Computed values

sodium copper selenide (Na2Cu2Se3) (C2/m) was studied in DFT-r2SCAN, where its reflectance (450 nm) equals 12 %, its reflectance (550 nm) equals 14 %, its reflectance (633 nm) equals 23 % and its reflectance (650 nm) equals 26 %.
Within DFT-r2SCAN, Ca5In (P4/mmm) is found to have a states at the Fermi level of 0.72 per eV per atom.
Within DD-RSH-CAM, Cr on the Zr site (CrZr) in cesium actinium zirconium selenide (Cs2Ac2ZrSe6) (C2/m) is found to have a transition level above valence band (+1/-1) of 1.14 eV, a transition level below conduction band (+1/-1) of 2.23 eV, a transition level above valence band (-1/-2) of 2.19 eV and a transition level below conduction band (-1/-2) of 1.18 eV.
YNiZn4 intermetallic (P-6m2) was studied in DFT-r2SCAN, where its bulk modulus equals 105 GPa.
Y2Ni3AuGa4 (P-4m2) was studied in DFT-r2SCAN, where its electrons per atom (filled shells, Y 4d) equals 2.1, its band centre from the Fermi level (filled shells, Y 4d) equals -2.48 eV, its electrons per atom (filled shells, Ni 3d) equals 8.9, its band centre from the Fermi level (filled shells, Ni 3d) equals -1.88 eV, its electrons per atom (filled shells, Au 5d) equals 9.5 and its band centre from the Fermi level (filled shells, Au 5d) equals -5.45 eV.
Within r2SCAN+rVV10, a film of delafossite PtCoO2(0001) on orthorhombic InGaN2(010) [wurtzite (10-10)] (remark: this method failed a lab check: work of separation) is found to have a work of separation of 3.63 J/m².
Rb2Y2TiSe6 (C2/m) was studied in r2SCAN+rVV10, where its mean electron effective mass equals 2.20 m_e.
Cu2HfIn intermetallic (P63/mmc) was studied in DFT-r2SCAN, where its states at Fermi level with spin-orbit coupling equals 0.31 per eV per atom.
NdRhSn intermetallic (P-62m) was studied in DFT-r2SCAN, where its mean interband ε2 from 800 to 2500 nm equals 25.
Within DFT-PBEsol, the (110) surface of potassium palladium cobalt sulfide (K2Pd2CoS4) (Fmmm) (d_slab = 10.5 Å) is found to have a work function of 4.1 eV.
a film of tetragonal WO3(001) on orthorhombic Ag2O3(010) was studied in r2SCAN+rVV10, where its work of separation equals 0.646 J/m², its shortest distance across equals 1.97 Å and its interface dipole equals 0.182 eV.
Al3NPAs (Imm2) was studied in PET-OMAD-S (machine-learned potential), where its bulk modulus equals 100 GPa.
Within DFT-r2SCAN, SbInSe2 (R-3m) is found to have an elastic constant C44 of 35.83 GPa, a Poisson's ratio (Hill average) of 0.266, a longitudinal speed of sound in a polycrystal of 3.413 km/s, a transverse speed of sound in a polycrystal of 1.929 km/s and an elastic Debye temperature of 212.2 K.
The (10-12) surface of MgBe3C2 (P63mc) was studied in DFT-r2SCAN (remark: may be polar), where its surface energy equals 1.7 J/m2.
Al2SiS (I-42d) was studied in PET-OMAD-S (machine-learned potential), where its formation energy equals -0.3 eV/atom.
Within DFT-r2SCAN, scandium niobium carbide (ScNb4C4) (I4/m) is found to have a formation energy of -0.7 eV/atom.
The (010) surface of RuP3 (P-1) (ending in P over P and Ru and, on the other side, ending in P over RuP) was studied in DFT-r2SCAN, where its mean surface energy equals 1.74 J/m² and its mean tensile surface stress averaged over directions equals 0.3 N/m.
YRhGa6 intermetallic (P4/mmm) was studied in DFT-r2SCAN, where its states at the Fermi level per eV per atom of its element (Y 4d) equals 0.38, its states at the Fermi level per eV per atom of its element (Rh 4d) equals 0.28, its states at the Fermi level per eV per atom of its element (Ga 4s) equals 0.039 and its states at the Fermi level per eV per atom of its element (Ga 4p) equals 0.21.
silver zinc tin sulfide (Ag2ZnSnS4) (I-4) was studied in DFT-r2SCAN, where its formation energy equals -0.5 eV/atom.
Within r2SCAN with HSE06 band edges, interstitial O in cotunnite HfO2 (Pnma) (in the growth that favours it most) is found to have a formation energy with Fermi level at valence band top (charge +2) of 2.38 eV, a formation energy with Fermi level at valence band top (charge +1) of 2.77 eV, a formation energy with Fermi level at valence band top (charge 0) of 3.63 eV, a formation energy with Fermi level at valence band top (charge -1) of 7.13 eV and a formation energy with Fermi level at valence band top (charge -2) of 10.32 eV.
copper zinc tin sulfide (Cu2ZnSnS4) (Ama2) was studied in DFT-PBEsol, where its formation energy equals -0.4 eV/atom. When Cu2ZnSnS4 (I-4) is measured, the formation enthalpy is -468 kJ/mol, or -0.606 eV per atom (at 298 K, by reaction calorimetry from simple sulphides).
Within DFT-PBEsol, manganese iron boride (MnFeB2) (Amm2) ((001) biaxial strain, ε = +1.5%) is found to have a lowest optical phonon at the zone centre (negative if imaginary) of 246.4 cm⁻¹.
Within DFT-r2SCAN, HfRuGa5 intermetallic (P4/mmm) is found to have an interband ε2 (3 eV) of 14 and an interband ε2 (5 eV) of 10.
Interstitial C in amorphous HfSiO4 (mean over sites) was studied in DFT-HSE06 (remark: this method missed its lab check; a learned potential made the glass; often inside a band), where its vertical level above valence band (charge 0 to -1) equals 5.90 eV and its vertical level below conduction band (charge 0 to -1) equals 0.04 eV.
lanthanum yttrium scandium selenide (LaY2ScSe6) (R3) was studied in r2SCAN+rVV10, where its formation energy equals -2.1 eV/atom.
Within DFT-r2SCAN, Y8RuPd2 intermetallic (C2/m) is found to have a magnetisation of 0.020 T and a spin polarisation at Fermi level of -4 %.
Within DFT-HSE06, the (11-20) surface of MgZn3SSe3 (P3m1) (d_slab = 7.9 Å) is found to have a surface energy of 0.3 J/m2.
Within r2SCAN+rVV10 with the gap of HSE06, with independent particles, scandium tin selenide (Sc2SnSe4) (Pnma) is found to have a film's extinction coefficient k at 365 nm of 2.15 and a film's refractive index n at 365 nm of 4.17.
Within GFN1-xTB (tight binding), Si2CN4 (Aea2) ((010) biaxial strain, ε = -4.5%) is found to have a volume of 13 Å³/atom.
Within r2SCAN+rVV10 with HSE06 band edges, C on the P site (CP) in barium indium phosphide (Ba3In2P4) (C2/c) (Wyckoff position 8f (0.16, 0.09, 0.57), at the chemical potential limit most favorable to the defect) is found to have a formation energy with Fermi level at valence band top (charge +3) of 3.06 eV, a formation energy with Fermi level at valence band top (charge +2) of 3.04 eV, a formation energy with Fermi level at valence band top (charge 0) of 3.32 eV and a formation energy with Fermi level at valence band top (charge -1) of 3.87 eV.
Within DFT-r2SCAN, calcium molybdenum oxide (Ca3MoO6) (R-3) is found to have a percent change of axes for 1 percent of volume (a) of 0.30 and a percent change of axes for 1 percent of volume (c) of 0.41.
MgFe2AsO4 (C2/c) was studied in r2SCAN+U, where its field gradient Vzz (Mg) equals 2.42 ×10²¹ V/m², its field gradient's asymmetry (Mg) equals 0.11, its quadrupole coupling size (Mg) equals 11.6 MHz, its highest NQR line (Mg) equals 3.48 MHz, its field gradient Vzz (As) equals -32.6 ×10²¹ V/m² and its field gradient's asymmetry (As) equals 0.17.